First-principles data

GeNi₂O₆ (C2/m, No. 12) by DFT (LDA) -> calculated band gap 0.99 eV
La₂SSb (R3̄m, No. 166) by r2SCAN+rVV10 -> calculated band gap 0.00 eV
F₆FeNa₂Tl (R3, No. 146) by DFT-HSE06 -> calculated band gap 4.18 eV
AuCu₃Sb₄Sr₂ (P4̄m2, No. 115) by DFT-r2SCAN -> calculated band gap 0.00 eV
CHf₂O₂ (P3̄m1, No. 164) by r2SCAN+rVV10 -> calculated band gap 1.07 eV
AsCa₂MgP (Cmc2₁, No. 36), +0.8% biaxial strain in the (010) plane by DFT-HSE06 -> calculated band gap 2.02 eV
GeLaSe₃ (P2₁/c, No. 14) by DD-r2SCANH with spin-orbit coupling -> calculated band gap 2.46 eV
C₂NbSi (P6₃mc, No. 186) by BEEF-vdW -> calculated band gap 0.00 eV
cuprous ferrite (CuFeO₂) (P4₂/mmc, No. 131) by DFT-HSE06 -> calculated band gap 2.50 eV; vs expt.: CuFeO2 (delafossite, R-3m): band gap 1.5 eV (indirect, approximate)
KLiNb₂O₄ (P3̄m1, No. 164) by r2SCAN+rVV10 -> calculated band gap 1.78 eV
SrMg2As2 (P-3m1), +1.5% uniaxial strain along [0001] by B3LYP -> calculated band gap 2.57 eV
Al₂Cr₃Ti (P4/mmm, No. 123) by DFT-r2SCAN (remark: doubtful) -> calculated band gap 0.00 eV
Zr2Ti2PbGa (I4mm) by DFT-HSE06 -> calculated band gap 0.00 eV
CuPdRbSe₅ (P2₁/m, No. 11) by DFT-r2SCAN -> calculated band gap 1.13 eV
HfPtS₄ (C2/m, No. 12) by HSE06+D3(BJ) -> calculated band gap 1.00 eV
CdZn2Te3 (Cc) by DD-RSH-CAM with spin-orbit coupling -> calculated band gap 2.08 eV
In2Ga2AlP5 (Imm2) by evGW0@r2SCAN -> calculated band gap 2.28 eV
(NH₄)₂CrCl₅·H₂O (Pnma, No. 62) by r2SCAN+U+rVV10 -> calculated band gap 2.82 eV
PtSn₄ (P3₁21, No. 152) by DFT-HSE06 -> calculated band gap 0.00 eV; vs expt.: PtSn4 (orthorhombic PtSn4 type, Ccce): band gap 0 eV (metallic, no gap)
TiVO3 (R3c) by GW (G₀W₀@r2SCAN) -> calculated band gap 0.68 eV
RbAuTe2 (P4/mbm) by DFT-HSE06 -> calculated band gap 1.28 eV
C₃Cr₄Ga₃Mo₂ (C2/c, No. 15) by DFT-r2SCAN -> calculated band gap 0.00 eV
Al₂CsF₉Fe (C2/c, No. 15) by DFT-r2SCAN -> calculated band gap 1.41 eV
Cs2CeSm2S6 (C2/m) by DFT-HSE06 (remark: 4f levels left out) -> calculated band gap 2.53 eV
Ge4SSeTe2 (C2/m) by DFT-r2SCAN -> calculated band gap 0.29 eV
N₂PbSc₃ (P6₃/mmc, No. 194) by DFT-HSE06 -> calculated band gap 0.00 eV
Au₅GaIn₂ (P1, No. 1) by DFT-r2SCAN -> calculated band gap 0.00 eV
MoPd₃Ti₄ (P4/mmm, No. 123) by DFT-r2SCAN -> calculated band gap 0.00 eV
Ba₂MnO₈P₂ (C2/m, No. 12) by DFT-PBEsol -> calculated band gap 0.63 eV
Fe₄O₁₂SrY₃ (Pm, No. 6) by DFT-HSE06 -> calculated band gap 0.00 eV
ZnMnS2 (P3m1) by DFT-HSE06 -> calculated band gap 3.29 eV
Co₆Ga₅ (C2/m, No. 12) by DFT-r2SCAN -> calculated band gap 0.00 eV